Calculated properties

Crystal, Space group, System, measured, Functional, Remark, Result
Li8Si, "I4/mmm, No. 139", -, -, vdW-DF, "doubtful: the k-mesh, or the interpolation on it, may be too coarse", density of states N(E) averaged over approximately E_F ± 0.2 eV 0.312 states/eV per atom
Sr5La3Mn4W4O24, "P1, No. 1", -, -, r²SCAN+U shifted to the HSE06 gap, -, computed onset–gap separation (E_onset − E_gap) 0.28 eV; absorption threshold for vertical transitions at α = 10 μm⁻¹ 4.08 eV; α_direct at λ = 589 nm 1.8 per μm; maximum theoretical PV efficiency for a 0.5-micrometer-thick absorber (direct absorption only) 24.0 %
SrZn(OH)4·H2O, "P-1, No. 2", -, -, r2SCAN meta-GGA, -, ν of the strongest IR band 2904 cm^-1; intensity of the strongest IR band 2872 km/mol; infrared intensity sum 8541 km/mol; maximum polar-mode LO frequency ω_LO 3800 cm^-1
BaCu2GeSe4, "P3121, No. 152", neodymium substitutional on copper, -, r²SCAN+rVV10 with HSE06 band edges, further charges may be stable, emission linewidth at 300 K for hole capture by the 0 charge state 0.28 eV
MgCuAs, "F-43m, No. 216", -, MgCuAs (P4/nmm): volume = 16.31 Å³/atom (diffraction), r2SCAN meta-GGA, -, atomic volume 17 Å³ per atom
sulvanite-type copper vanadium selenide, -, -, -, an optimally tuned hybrid (PBE-based), -, SR exact-exchange weight from optimal tuning 21.1 %; Wannier spread Ω of the orbital used for tuning 2.48 Å²
dititanium nitride, "P4/nmm, No. 129", -, Ti2N (P42/mnm): density = 4.91 g/cm³ (X-ray density), r2SCAN meta-GGA, -, theoretical density 4.98 g/cm³; ΔE vs. competing phases 86 meV atom⁻¹; E_coh per atom 6.09 eV/atom; density of states at the Fermi level 0.46 per eV per atom
monoclinic LaTaO4(001) on tetragonal BiOF(001), -, -, -, r²SCAN+rVV10, -, work of separation 0.796 J/m²; shortest nearest-neighbour distance across the interface 2.18 Å; interface dipole potential -0.123 eV